Laboratory data

According to lab measurements, Pb (fcc, Fm-3m, 4 atoms per cell, 293 K) has a unit cell volume of 120 Å³.
According to lab measurements, KSrPS4 (Pnma, 28 atoms per cell, 220 K, diffraction) has a unit cell volume of 731 Å³.
In the laboratory, MoC (fcc (B1), Fm-3m, 8 atoms per cell, metastable, rapidly quenched) shows a unit cell volume of 78 Å³.
According to lab measurements, Sr3Er2B4O12 (Pna21, 84 atoms per cell, diffraction) has a unit cell volume of 978 Å³.
According to lab measurements, C8H14O12Zn (P-1, 35 atoms per cell, 298 K, diffraction) has a unit cell volume of 320 Å³.
In the laboratory, RhThGa (Fe2P type, P-62m, 9 atoms per cell) shows a unit cell volume of 182 Å³.
According to lab measurements, TlCo2S2 (I4/mmm, 10 atoms per cell) has a unit cell volume of 181 Å³.
According to lab measurements, Y3ReO8 (P21/c, 48 atoms per cell, diffraction) has a unit cell volume of 580 Å³.
In the laboratory, ErPt (Pnma, 8 atoms per cell, polycrystal, diffraction) shows a unit cell volume of 169 Å³.
According to lab measurements, TbCu4Ag (AuBe5 type, F-43m, 24 atoms per cell, powder, X-ray diffraction) has a unit cell volume of 365 Å³.
In the laboratory, SrFeO3 (perovskite, Pm-3m, Z = 1, cubic or pseudocubic perovskite cell; oxygen content given as 3-x) shows a unit cell volume of 58 Å³.
In the laboratory, NaZr2(PO4)3 (rhombohedral, R-3c, hexagonal axes, Z = 6, single crystal, X-ray diffraction) shows a unit cell volume of 1530 Å³.
In the laboratory, In2Te3 (α, ordered-vacancy zincblende type, F-43m, 180 atoms per cell, probably mixture of two ordered phases) shows a unit cell volume of 6320 Å³.
In the laboratory, K3NaFeCl6 (rinneite, R-3c, hexagonal axes, 66 atoms per cell) shows a unit cell volume of 1730 Å³.
In the laboratory, C4H7O2NS (P212121, Z = 4, 293 K, diffraction) shows a unit cell volume of 560 Å³.
According to lab measurements, Ir2Lu (C15, Fd-3m, Z = 8) has a unit cell volume of 412 Å³.
In the laboratory, UMn2 (Fd-3m, Z = 8, diffraction) shows a unit cell volume of 367 Å³.
According to lab measurements, NbO2 (I41/a, Z = 32, diffraction) has a unit cell volume of 1120 Å³.
According to lab measurements, C2H3Br (P21/c, 48 atoms per cell, 143 K, diffraction) has a unit cell volume of 583 Å³.
In the laboratory, C8H6OS (P21/c, Z = 4, 298 K, diffraction) shows a unit cell volume of 680 Å³.
According to lab measurements, HoTl (Pm-3m, 2 atoms per cell, diffraction) has a unit cell volume of 52 Å³.
According to lab measurements, La2O2Fe2OS2 (anti-Sr2MnO2Mn2Sb2 type, tetragonal, I4/mmm, 18 atoms per cell, 1.8 K, neutron powder diffraction) has a unit cell volume of 290 Å³.
According to lab measurements, NaAlGe (P4/nmm, 6 atoms per cell, diffraction) has a unit cell volume of 129 Å³.
In the laboratory, Cu2H9C6I2N2 (P-1, 42 atoms per cell, 200 K, diffraction) shows a unit cell volume of 513 Å³.